Simulation summary

The Cu 2p level in CuV3(PO4)6 in R3, #146 (reference: copper, in space group 225) was studied in DFT (r2SCAN) (remark: Divalent Cu's line probably comes out about 1.5 eV too low, so even the shift's sign may be wrong), where its ΔBE (initial-state contribution) equals 1.20 eV and its final-state contribution to the core-level shift equals -2.16 eV.
Within DFT (r2SCAN), the Cu 2p core level of Ca2CuO3 in Immm (reference: copper, in space group 225) (remark: Divalent Cu's line probably comes out about 2 eV too low, so even the shift's sign may be wrong) is found to have a ΔBE (initial-state contribution) of 0.27 eV.